DFT results

- ZnPo [P63mc]: r2SCAN+rVV10 atomic volume 31.1 Å³/atom; vs experiment: ZnPo (F-43m): volume = 31.39 Å³/atom (diffraction)
- barium calcium tungsten oxide (Ba2CaWO6) [C2/m, #12], +1% uniaxial strain parallel to [001]: DFT (PBEsol) atomic volume 14.6 Å³/atom; vs experiment: unstrained Ba2CaWO6 (I4/m): volume = 14.76 Å³/atom (diffraction)
- BiNSr2Zn [P2_1/m, #11]: r2SCAN+rVV10 atomic volume 25.4 Å³/atom
- AuSbSr2 [Fm-3m, #225]: DFT (r2SCAN) atomic volume 30.7 Å³/atom
- Al2BGaN4 [P2_1, #4]: DFT (r2SCAN) atomic volume 10.1 Å³/atom
- CsErO7P2 [P2_1/c, #14]: DFT (r2SCAN) atomic volume 16.6 Å³/atom
- LiNbS3 [R3c, #161]: MS2 atomic volume 19.3 Å³/atom
- Fe5V2 [I4/mmm, #139]: DFT (r2SCAN) atomic volume 12.1 Å³/atom
- PbSe6SrZr2 [Pmn2_1, #31]: DFT (PBEsol) atomic volume 25.0 Å³/atom
- FeBr2 [P-3m1]: PBE0 atomic volume 29.4 Å³/atom; vs experiment: volume = 25.63 Å³/atom (293 K, diffraction)
- AlCaIn [P-6m2, #187]: DFT (r2SCAN) atomic volume 24.7 Å³/atom
- PtSiP2 [P-4m2]: PET-OMat-S (machine-learned potential) atomic volume 18.6 Å³/atom
- C4H6O2 [Fdd2, #43], under 8 GPa: HSE06+D3 atomic volume 7.0 Å³/atom
- NbNi3 [Pmmn]: BLYP atomic volume 12.9 Å³/atom; vs experiment: volume = 12.32 Å³/atom (diffraction)
- Ga4InP4Sb [R3m, #160]: DFT (r2SCAN) atomic volume 22.9 Å³/atom
- F7OV2 [Cm, #8]: r2SCAN+U+rVV10 atomic volume 14.1 Å³/atom
- MgSSeZn [R3m, #160]: r2SCAN+SOC atomic volume 22.8 Å³/atom
- Ag2CaO4 [I4_1/a, #88]: r2SCAN+rVV10 atomic volume 12.5 Å³/atom
- CuMnO6Rh [P-31c, #163]: DFT (r2SCAN) atomic volume 9.7 Å³/atom
- ordered LaSb0.8P0.2 [R3m, #160]: r2SCAN+rVV10 atomic volume 33.3 Å³/atom
- Mg2GeO4 [Imma], at 16 GPa: r2SCAN+SOC atomic volume 9.4 Å³/atom; vs experiment: Mg2GeO4 (Fd-3m) at ambient pressure: volume = 10.01 Å³/atom (diffraction)
- CrFe2Pt9 [P4/mmm]: DFT (r2SCAN) atomic volume 14.7 Å³/atom
- Ag7AuCu [Cm, #8]: DFT (r2SCAN) atomic volume 16.7 Å³/atom
- BLiSe2 [I-42d, #122]: DFT (PBEsol) atomic volume 17.4 Å³/atom
- N6Zn [P2_1/c, #14], +0.5% biaxial strain parallel to (100): rVV10 atomic volume 14.0 Å³/atom
- F5FeTl2 [P4/mmm, #123]: r2SCAN+U atomic volume 19.0 Å³/atom
- Cl6MnNb [C2/c, #15]: r2SCAN+U+rVV10 atomic volume 24.8 Å³/atom
- I4LaRb [C2/c, #15]: r2SCAN+rVV10 atomic volume 58.8 Å³/atom
- CLa6N2O2 [C2/m, #12]: DFT (r2SCAN) atomic volume 20.2 Å³/atom
- ceria (ceric oxide) [Fm-3m, #225]: PBEsol+D3(BJ)+SOC atomic volume 12.9 Å³/atom; vs experiment: volume = 13.19 Å³/atom (295 K, diffraction)
- Y2PdAg [Amm2]: hybrid DFT (HSE06) atomic volume 23.7 Å³/atom
- AgCu2Zn [P4/mmm, #123]: PET-OMat-S (machine-learned potential) atomic volume 13.9 Å³/atom